{"compound": "Sc₅O₆", "space_group": "C2/m, #12", "system": "(111̄) surface", "method": "r²SCAN", "surface energy [J/m2]": 1.32}
{"compound": "PuCs₅O₆", "space_group": "C2/m, #12", "method": "r²SCAN", "electron density of states mass [m_e]": 17, "effective density of conduction states at 300 K [per cm³]": 1.8e+21, "distance to the next conduction band of its spin [eV]": 0.00, "distance to the conduction bottom of the other spin [eV]": 0.17, "hole mass [m_e]": 2.5, "hole density of states mass [m_e]": 3.4}
{"compound": "Nb2Ti4Mo3", "space_group": "P-3m1", "method": "SevenNet-l3i5 (machine-learned potential)", "volume [Å³/atom]": 16.4}
{"compound": "IrScY₂S₆", "space_group": "P2₁/c, #14", "method": "r²SCAN", "energy of formation [eV/atom]": -1.81}
{"compound": "Pt₂MgO₆", "space_group": "P3̄1m, #162", "method": "r²SCAN", "remark": "metallic, and in good metals electrons carry most of the heat", "bulk over shear modulus": 2.11, "longitudinal sound speed [km/s]": 5.19, "transverse sound speed [km/s]": 2.80, "mean sound speed [km/s]": 3.12, "Debye temperature [K]": 418, "minimum lattice thermal conductivity [W/(m K)]": 1.2}
{"compound": "Nb3B2", "space_group": "P4/mbm", "method": "r2SCAN, from the optical spectrum", "plasma energy of the free electrons [eV]": 4.69}
{"compound": "C₁₄H₁₀FNO₂", "space_group": "P1̄, #2", "method": "HSE", "computed band gap [eV]": 3.25}
{"compound": "Rb₄Ge₃B₆O₁₇", "space_group": "Cc, #9", "method": "r²SCAN", "elastic constant (C44) [GPa]": 20.8, "elastic constant (C55) [GPa]": 19.0, "elastic constant (C66) [GPa]": 34.5, "elastic constant (C15) [GPa]": -2.1, "elastic constant (C25) [GPa]": 3.5, "elastic constant (C35) [GPa]": 1.8}
{"compound": "C8H9BrOS", "space_group": "P-1", "method": "r2SCAN+rVV10", "electron density of states mass [m_e]": 1.9, "effective density of conduction states at 300 K [per cm³]": 6.4e+19, "distance to the next conduction band [eV]": 0.15, "hole mass [m_e]": 2.6, "hole density of states mass [m_e]": 9.1, "effective density of valence states at 300 K [per cm³]": 6.8e+20}
{"compound": "Zn₃Cd₃SeTe₅", "space_group": "P3m1, #156", "system": "+3% [0001] uniaxial strain, lateral dimensions fixed", "method": "PET-MAD-S 1.6+D3(BJ) (machine-learned potential)", "lowest optical phonon at the zone centre (negative if imaginary) [cm⁻¹]": 21.64}
{"compound": "Sr2GeO4", "space_group": "I4/mmm", "method": "B3PW91", "computed band gap [eV]": 4.81}
{"compound": "Nb2In", "space_group": "I4/mmm", "method": "r²SCAN", "bulk modulus [GPa]": 142}
{"compound": "RbBiMnCl6", "space_group": "P-31c", "method": "r2SCAN+U+rVV10", "electron mass (in the ab plane) [m_e]": 1.2, "electron mass (along c) [m_e]": 5.2}
{"compound": "Ta2HfVN4", "space_group": "P4mm", "system": "on the lattice of Ta2NbVN4", "method": "vdW-DF3-opt2", "density of states within about 0.2 eV of the Fermi level [states/eV per atom]": 0.476}
{"compound": "InBi₄S₇", "space_group": "Cm, #8", "method": "r2SCAN+rVV10", "electrons per atom (filled shells, Bi 6s)": 2.0, "band centre from the Fermi level (filled shells, Bi 6s) [eV]": -11.64, "electrons per atom (filled shells, Bi 6p)": 2.2, "electrons per atom (filled shells, In 5s)": 1.0, "band centre from the Fermi level (filled shells, In 5s) [eV]": -7.23, "electrons per atom (filled shells, In 5p)": 1.5}
{"compound": "rhombohedral TiBaO₃", "space_group": "R3m, #160", "system": "-2.4% [11̄00] uniaxial strain, lateral dimensions fixed", "method": "rigid-ion Morse (force field)", "remark": "doubtful", "energy relative to the unstrained cell [meV/atom]": 7.582, "uniaxial stress, positive in tension [GPa]": -8.058}
{"compound": "CrCsBr₃", "space_group": "C2/c, #15", "method": "HSE", "sizes of the largest moments within atomic spheres (Cr) [μB]": 3.55}
{"compound": "Ag₂NO₃Cl", "space_group": "Pnma, #62", "method": "r²SCAN", "volume [Å³/atom]": 14.9, "measured": "volume 15.18 Å³/atom (diffraction)"}
{"compound": "CaCoOS", "space_group": "Cmc21", "method": "mTASK", "net moment [μB/atom]": 0.00}
{"compound": "GeF₄", "space_group": "I4/mmm, #139", "method": "r2SCAN+rVV10", "energy of formation [eV/atom]": -2.56}
{"compound": "RuLi₃O₄", "space_group": "P2/c, #13", "method": "r²SCAN", "rms displacement at 298 K (Li, a) [Å]": 0.125, "rms displacement at 298 K (Li, b) [Å]": 0.119, "rms displacement at 298 K (Li, c) [Å]": 0.129, "rms displacement at 298 K (Ru, a) [Å]": 0.063, "rms displacement at 298 K (Ru, b) [Å]": 0.059, "rms displacement at 298 K (Ru, c) [Å]": 0.057}
{"compound": "Tl₄FrCl₅", "space_group": "Immm, #71", "method": "r2SCAN+rVV10", "nearest neighbours (Tl–Cl) [Å]": 3.12, "nearest neighbours (Fr–Cl) [Å]": 3.27}
{"compound": "VCrO₃", "space_group": "R3c, #161", "method": "r2SCAN+U", "rms displacement along one axis at 0 K (Cr) [Å]": 0.035, "rms displacement along one axis at 0 K (V) [Å]": 0.037, "rms displacement along one axis at 0 K (O) [Å]": 0.051}
{"compound": "AgCaSb", "space_group": "Pnma, #62", "method": "r2SCAN+SOC", "remark": "The undoped crystal's own electrons and holes change the coefficient by 10 μV/K or more up to 10¹⁸ per cm³ at 300 K, up to 10¹⁹ at 600 K and up to 10¹⁹ at 900 K, and the second set's often at heavier doping and lower temperature too. Those values hang on the gap, and on giving electrons and holes the same relaxation time. r2SCAN usually makes a gap too narrow. HSE06 gives these bands a gap of 0.33 eV", "undoped Seebeck coefficient (c, 900 K) [μV/K]": -90}
{"compound": "AlNaSe₂", "space_group": "P3̄m1, #164", "method": "DSH", "computed band gap [eV]": 3.09}
{"compound": "BiAu₂Pd₅", "space_group": "I4/mmm, #139", "method": "r²SCAN", "resistivity times mean free path along worst axis [×10⁻¹⁶ Ω m²]": 15.2}
{"compound": "RuRbCsO₄", "space_group": "P2₁/m, #11", "system": "99Ru Mössbauer spectrum", "method": "r²SCAN", "isomer shift against Ru metal (Ru) [mm/s]": 0.44, "quadrupole coupling (Ru) [mm/s]": 0.03, "field gradient Vzz (Ru) [×10²¹ V/m²]": 0.37, "field gradient's asymmetry (Ru)": 0.80}
{"compound": "TlAgV2O6", "space_group": "C2/c", "method": "HSE", "computed band gap [eV]": 3.57}
{"compound": "hexagonal MoSi₂", "method": "r2SCAN+SOC", "remark": "The undoped crystal's own electrons and holes change the coefficient by 10 μV/K or more up to 10¹⁹ per cm³ at 300 K, up to 10²⁰ at 600 K and up to 10²⁰ at 900 K, and the second set's often at heavier doping and lower temperature too. Those values hang on the gap, and on giving electrons and holes the same relaxation time. HSE06 gives these bands a gap of 0.54 eV", "undoped Seebeck coefficient (300 K) [μV/K]": -20, "undoped Seebeck coefficient (600 K) [μV/K]": 2, "undoped Seebeck coefficient (900 K) [μV/K]": 31}
{"compound": "Bi₂Ag₂Ba", "space_group": "P4/nmm, #129", "method": "r2SCAN+rVV10", "interband ε2 (0.5 eV)": 25, "interband ε2 (0.75 eV)": 22, "interband ε2 (1 eV)": 14, "interband ε2 (1.25 eV)": 7.5, "interband ε2 (1.5 eV)": 6.0, "interband ε2 (2 eV)": 15}
{"compound": "Pd₆Sr₂SiP", "space_group": "R3̄m, #166", "method": "r²SCAN", "states at the Fermi level [per eV per atom]": 0.43}
{"compound": "TiAlScSrO₆", "space_group": "P2₁, #4", "method": "DD-r2SCANH with spin-orbit coupling", "computed band gap [eV]": 5.60}